Computed values

SrZn₂ (space group P6₃/mmc) | r2SCAN | energy above hull: 48 meV/atom | cohesive energy: 1.78 eV/atom | states at Fermi level: 0.49 per eV per atom | unenhanced Sommerfeld coefficient: 3.45 mJ/(mol K²) | density: 5.44 g/cm³
CaZr₂Pd₉ (space group P4/mmm) | r2SCAN | energy above hull: 0.0 meV/atom | cohesive energy: 4.96 eV/atom | states at Fermi level: 0.26 per eV per atom | unenhanced Sommerfeld coefficient: 7.4 mJ/(mol K²) | density: 9.99 g/cm³
La₃Co (space group P6₃/mcm) | r2SCAN | energy above hull: 69 meV/atom | cohesive energy: 4.11 eV/atom | states at Fermi level: 1.18 per eV per atom | unenhanced Sommerfeld coefficient: 11.16 mJ/(mol K²) | density: 6.19 g/cm³
Y₃Mg₂Ga (space group P3̄m1) | r2SCAN | energy above hull: 44 meV/atom | cohesive energy: 3.40 eV/atom | states at Fermi level: 0.81 per eV per atom | unenhanced Sommerfeld coefficient: 11.52 mJ/(mol K²) | density: 4.16 g/cm³
Zr₄SiC₂ (space group Cmcm) | r2SCAN | energy above hull: 58 meV/atom | cohesive energy: 6.99 eV/atom | states at Fermi level: 0.44 per eV per atom | unenhanced Sommerfeld coefficient: 7.28 mJ/(mol K²) | density: 6.11 g/cm³
Mn₂Ge (space group P6̄2m) | r2SCAN | energy above hull: 4 meV/atom | cohesive energy: 3.62 eV/atom | states at Fermi level: 0.44 per eV per atom | unenhanced Sommerfeld coefficient: 3.09 mJ/(mol K²) | density: 7.16 g/cm³
NiZn2 (space group Pnma) | r2SCAN | energy above hull: 27 meV/atom | cohesive energy: 2.73 eV/atom | states at Fermi level: 0.29 per eV per atom | unenhanced Sommerfeld coefficient: 2.04 mJ/(mol K²) | density: 8.55 g/cm³
Y2Sc4Sn3O2 (space group I4/mmm) | r2SCAN | energy above hull: 33 meV/atom | cohesive energy: 5.33 eV/atom | states at Fermi level: 0.53 per eV per atom | unenhanced Sommerfeld coefficient: 13.6 mJ/(mol K²) | density: 5.33 g/cm³ | formation energy with spin-orbit coupling: -1.711 eV/atom
MnCu₃Zn₄ (space group Pmma) | r2SCAN | energy above hull: 34 meV/atom | cohesive energy: 2.69 eV/atom | states at Fermi level: 0.29 per eV per atom | unenhanced Sommerfeld coefficient: 5.52 mJ/(mol K²) | density: 8.18 g/cm³
La4PdIn12 (space group Im-3m) | r2SCAN | energy above hull: 0.0 meV/atom | cohesive energy: 3.50 eV/atom | states at Fermi level: 0.25 per eV per atom | unenhanced Sommerfeld coefficient: 9.9 mJ/(mol K²) | density: 7.67 g/cm³
Sc₅Ag₄Zn (space group P4/mmm) | r2SCAN | energy above hull: 0.0 meV/atom | cohesive energy: 3.60 eV/atom | states at Fermi level: 0.69 per eV per atom | unenhanced Sommerfeld coefficient: 16.3 mJ/(mol K²) | density: 6.11 g/cm³
Ti5Re24 (space group I-43m) | r2SCAN | energy above hull: 0.0 meV/atom | cohesive energy: 7.31 eV/atom | states at Fermi level: 0.87 per eV per atom | unenhanced Sommerfeld coefficient: 59.4 mJ/(mol K²) | density: 17.7 g/cm³ | formation energy with spin-orbit coupling: -0.253 eV/atom; vs measured: Sommerfeld coefficient 111.9 mJ/(mol K²) (from the heat capacity, on a polycrystal)
Ca3MgZn3 (space group C2/m) | r2SCAN | energy above hull: 23 meV/atom | cohesive energy: 1.99 eV/atom | states at Fermi level: 0.69 per eV per atom | unenhanced Sommerfeld coefficient: 11.34 mJ/(mol K²) | density: 3.13 g/cm³
SrGeBi (space group Cmcm) | r2SCAN+rVV10 | energy above hull: 144 meV/atom | cohesive energy: 3.39 eV/atom | states at Fermi level: 0.39 per eV per atom | unenhanced Sommerfeld coefficient: 2.76 mJ/(mol K²) | density: 6.88 g/cm³ | formation energy with spin-orbit coupling: -0.540 eV/atom
VRh₂Ir₈ (space group C2/m) | r2SCAN | energy above hull: 22 meV/atom | cohesive energy: 6.79 eV/atom | states at Fermi level: 0.90 per eV per atom | unenhanced Sommerfeld coefficient: 23.3 mJ/(mol K²) | density: 19.38 g/cm³ | formation energy with spin-orbit coupling: -0.199 eV/atom
CaNi₂B (space group P6₂22) | r2SCAN | energy above hull: 83 meV/atom | cohesive energy: 4.66 eV/atom | states at Fermi level: 0.49 per eV per atom | unenhanced Sommerfeld coefficient: 4.64 mJ/(mol K²) | density: 5.29 g/cm³